Simulation summary

According to DFT-r2SCAN, ABW-type AlO₄RbSi (remark: without LO-TO splitting) has a maximum zone-center phonon frequency (no LO-TO splitting) of 1131 cm⁻¹.

At the DFT-PBEsol level, NNbTi (P3m1, no. 156) (remark: without LO-TO splitting) shows a maximum zone-center phonon frequency (no LO-TO splitting) of 571 cm⁻¹.

According to DFT (LDA), Li2CN2 (I4/mmm) (remark: without LO-TO splitting) has a maximum zone-center phonon frequency (no LO-TO splitting) of 2096 cm⁻¹. As measured, it has a highest zone-centre phonon of 2035 cm⁻¹ (powder, diffuse-reflectance FTIR).

At the DFT-r2SCAN level, ceria (CeO2) (Fm-3m) (remark: without LO-TO splitting) shows a maximum zone-center phonon frequency (no LO-TO splitting) of 435 cm⁻¹. Experimentally, it has a highest zone-centre phonon of 464 cm⁻¹ (cubic fluorite, ceramic, 300 K, Raman scattering).

According to PET-OMat-S (machine-learned potential), Cd₃V (I4/mmm, no. 139) (remark: doubtful: it relaxed to a cell whose proportions differ from the given one's by over 8%; without LO-TO splitting) has a maximum zone-center phonon frequency (no LO-TO splitting) of 156 cm⁻¹.

At the MACE-MPA-0 (machine-learned potential) level, AlCu₂Pt (Fm-3m, no. 225) (remark: without LO-TO splitting) shows a maximum zone-center phonon frequency (no LO-TO splitting) of 249 cm⁻¹.

According to DFT-PBEsol, zinc-blende boron nitride (-4.5% biaxial strain in the (001) plane) (remark: without LO-TO splitting) has a maximum zone-center phonon frequency (no LO-TO splitting) of 1144 cm⁻¹. When unstrained BN (zinc blende, F-43m) is measured, the highest zone-centre phonon is 1055 cm⁻¹ (UV Raman).

According to PET-OMat-S (machine-learned potential), TaRuRhCu (P4mm) (remark: without LO-TO splitting) has a maximum zone-center phonon frequency (no LO-TO splitting) of 212 cm⁻¹.